Calculated properties

Within HSE06 hybrid DFT, Rb2TmTe3O12 (space group R-3m) (remark: 4f moments left out) is found to have a magnitude of the largest O magnetic moment within atomic spheres of 0.10 Bohr magnetons.

Within HSE06 hybrid DFT, TiOF (space group P2/m) is found to have a magnitude of the largest Ti magnetic moment within atomic spheres of 0.62 Bohr magnetons.

RbCuBr2F (space group P2_1/m) was studied in HSE06 hybrid DFT, where its magnitude of the largest Cu magnetic moment within atomic spheres equals 0.67 Bohr magnetons and its magnitude of the largest Br magnetic moment within atomic spheres equals 0.11 Bohr magnetons.

Within HSE06 hybrid DFT, zinc chromium protactinium oxide (Zn3Cr4PaO12) (space group Im-3) is found to have a magnitude of the largest Cr magnetic moment within atomic spheres of 2.24 Bohr magnetons.

Experimentally, CsVI3 (P63/mmc) has an ordered moment of 1.64 μB (for V, neutron diffraction). cesium vanadium iodide (CsVI3) (space group P6_3/mmc) was studied in HSE06 hybrid DFT, where its magnitude of the largest V magnetic moment within atomic spheres equals 2.67 Bohr magnetons.

Within HSE06 hybrid DFT, Ni2MnSbO6 (space group P1) is found to have a magnitude of the largest Mn magnetic moment within atomic spheres of 3.35 Bohr magnetons and a magnitude of the largest Ni magnetic moment within atomic spheres of 1.70 Bohr magnetons.

Within HSE06 hybrid DFT, cerium iron fluoride (CeFeF6) (space group Fm-3m) is found to have a magnitude of the largest Fe magnetic moment within atomic spheres of 4.15 Bohr magnetons and a magnitude of the largest Ce magnetic moment within atomic spheres of 0.95 Bohr magnetons.

RaIrF6 (space group R-3) was studied in HSE06 hybrid DFT, where its magnitude of the largest Ir magnetic moment within atomic spheres equals 0.54 Bohr magnetons.

Within HSE06 hybrid DFT, Ra2VCl6 (space group P21/c) is found to have a magnitude of the largest V magnetic moment within atomic spheres of 2.45 Bohr magnetons.

cesium thallium molybdenum bromide (CsTlMoBr6) (space group P-31c) was studied in HSE06 hybrid DFT, where its magnitude of the largest Mo magnetic moment within atomic spheres equals 2.11 Bohr magnetons and its magnitude of the largest Tl magnetic moment within atomic spheres equals 0.22 Bohr magnetons.

Fe2(HPO3)3 (space group P6_3/m) was studied in HSE06 hybrid DFT, where its magnitude of the largest Fe magnetic moment within atomic spheres equals 4.05 Bohr magnetons.

In the lab, Sr2CuTeO6 (I4/m) shows an ordered moment of 0.69 μB (tetragonal double perovskite, powder, for Cu, 1.5 K, neutron diffraction). Within HSE06 hybrid DFT, double perovskite Sr2CuTeO6 is found to have a magnitude of the largest Cu magnetic moment within atomic spheres of 0.77 Bohr magnetons.